First-principles data

compound	symmetry	method	result	expt.
HgISb	Imma	r²SCAN	magnetic moment per atom 0.00 Bohr magnetons per atom	-
CuBe	Pm-3m	r²SCAN+rVV10	average volume per atom 9.5 Å³/atom	volume = 9.82 Å³/atom (diffraction)